Simulation summary

Compound; Symmetry; Case; Method; Remark; Result; measured
Mg2Si2P3As; C2; -; HSE06 hybrid DFT; -; computed band gap 1.95 eV; -
Li2LuO6Cl; R-3; pressurized to 8 GPa; HSE06 hybrid DFT; -; computed lowest direct bandgap 4.232 eV; -
InS; P-6m2; holes; r2SCAN with spin–orbit coupling; -; "max. power factor/τ (T = 300 K) 6.5 ×10¹⁰ W/(m K² s); max. power factor/τ (T = 600 K) 15 ×10¹⁰ W/(m K² s)"; -
SrMgGa3; Cmcm; -; r2SCAN meta-GGA; -; "modulus of the magnesium nuclear quadrupole coupling e²Qq/h 7.14 MHz; position of the highest-frequency peak in the magnesium NQR spectrum 2.02 MHz"; -
Ag5Br8; C2/m; -; r2SCAN+rVV10; -; E_f -0.34 eV/atom; -
MgYCu2Si2; P-3m1; -; HSE06 hybrid DFT; -; electronic density of states near the Fermi level (within about 0.2 eV) 0.300 states/eV per atom; -
Mg3PdAu; Cmcm; -; r2SCAN meta-GGA; -; worst-axis ρ0λ 16.6 ×10⁻¹⁶ Ω m²; -
In3As2; P-3m1; -; MACE-MPA-0 (machine-learned potential); doubtful: it relaxed to a cell whose proportions differ from the given one's by over 8%; volume 28.7 Å3/atom; -
Rb2BaHgF8; P2/m; -; r2SCAN meta-GGA; -; "energy above the hull (EAH) 81 meV per atom; cohesive energy (E_coh) 3.39 eV/atom; density ρ 4.81 g/cm^3; DFT+SOC formation energy -2.482 eV/atom"; -
BaGeSi3O9; P-6c2; Sb on Ge's site, in the growth that favours it most; r2SCAN with HSE06 band edges; -; defect formation energy E^f for a mid-gap Fermi level -0.05 eV; -
RbKTeSe4; Cm; -; r2SCAN+rVV10; -; "electric field gradient Vzz at Rb -2.55 ×10²¹ V/m²; Rb quadrupolar asymmetry parameter ηQ 0.54; modulus of the rubidium nuclear quadrupole coupling e²Qq/h 8.22 MHz; position of the highest-frequency peak in the rubidium NQR spectrum 4.30 MHz; electric field gradient Vzz at K -0.90 ×10²¹ V/m²; K quadrupolar asymmetry parameter ηQ 0.48"; -
SrV2F12; P-4m2; -; r2SCAN+rVV10; -; electron effective mass m* 6.90 m₀; -
potassium gallium disulfide; I-42d; -; r2SCAN+rVV10; -; B0 36 GPa; -
Ba2HfTe2S2; I4/mmm; at T = 600 K; r2SCAN+rVV10; -; "50% quantile of the κL-weighted phonon frequency distribution 42 cm^-1; 90% quantile of the κL-weighted phonon frequency distribution 135 cm^-1"; -
ThOSe(001)/Ge(100); -; -; r2SCAN+rVV10 with HSE06 band edges; -; "barrier height for holes going from ThOSe to Ge -1.20 eV; barrier height for electrons going from Ge to ThOSe -0.562 eV"; -
BaAgPS4; I-4; -; r2SCAN and r2SCAN+rVV10; -; "no 2.213; refractive index for light polarized along the c axis 2.000"; -
AgAlGeTe4; I-4; CB electrons; HSE06 with spin–orbit coupling; -; "highest power factor normalised by the relaxation time at 600 K with a Seebeck coefficient of magnitude no less than 100 microvolts per K 6.7 ×10¹⁰ W/(m K² s); highest power factor normalised by the relaxation time at 900 K with a Seebeck coefficient of magnitude no less than 100 microvolts per K 13 ×10¹⁰ W/(m K² s)"; -
Sr2Ge3Si; Fmmm; -; r2SCAN meta-GGA; -; "unscreened free-electron (Drude) plasma energy 3.95 eV; smallest principal value of unscreened ħω_p 2.71 eV; energy of the lowest-lying plasmon 12.78 eV; −ε1/ε2 at 633 nm 0.35; solar absorptance αs (opaque) 46 %; luminous transmittance of a 10 nm thick film 40 %"; -
K4Sr28Sn11Bi28; P222; -; r2SCAN+rVV10; -; "phononic thermal conductivity κph parallel to the crystallographic a axis at 300 K from the BTE at the r2SCAN level 0.33 W/m-K; κL along b at 300 K (r2SCAN, phonon BTE) 0.26 W/m-K; c-axis phonon thermal conductivity κph at T = 300 K (Boltzmann transport equation, r²SCAN meta-GGA) 0.27 W/m-K; mean free path above which phonons carry half of the heat at 300 K (Boltzmann transport, r²SCAN) 15.4 nm; average LTC at 300 K excluding isotope scattering, from r2SCAN Boltzmann transport calculations 0.29 W/m-K; τ_4ph⁻¹/τ_tot⁻¹ for heat-carrying modes (r2SCAN-BTE, T = 300 K) 7.5 %"; -
Sr3Ga3Ge2TaO14; P321; -; r2SCAN shifted to the HSE06 gap; -; "threshold energy for direct absorption of 1 per micrometer 5.53 eV; computed blueshift of the absorption onset from the bandgap 0.15 eV; threshold energy for direct absorption of 10 per micrometer 5.98 eV; coefficient of direct absorption for 589 nm light 0.00 per μm; ideal solar cell efficiency for a 0.5 μm thick absorber with direct absorption only 0.0 %"; -
Rb3USe4; P2/c; -; r2SCAN+rVV10; -; "average Bader volume of Rb 29.8 Å³; average Bader volume of U 20.3 Å³; average Bader volume of Se 41.4 Å³"; -
Ba2BiO4; C2; -; r2SCAN meta-GGA; -; "elastic stiffness constant C44 55.0 GPa; elastic stiffness constant C55 40.4 GPa; elastic stiffness constant C66 40.3 GPa; elastic stiffness constant C15 4.4 GPa; elastic stiffness constant C25 -3.0 GPa; elastic stiffness constant C35 2.5 GPa"; -
RbNaMo3O10; Pnma; -; r2SCAN meta-GGA; -; "modulus of the sodium nuclear quadrupole coupling e²Qq/h 2.11 MHz; position of the highest-frequency peak in the sodium NQR spectrum 1.13 MHz"; -
IrSb3; Im-3; -; r2SCAN meta-GGA; -; volume 25.4 Å3/atom; volume 24.76 Å³/atom (diffraction)